Experiment gives C8H8Br2 (P21/c) a volume of 11.60 Å³/atom (133 K, diffraction). r2SCAN+rVV10 predicts that C8H8Br2 [P21/c] has a volume per atom of 11.1 A^3/atom.

HSE06 hybrid DFT predicts that CsCrUS4 [P-1] has a calculated Eg of 1.60 eV.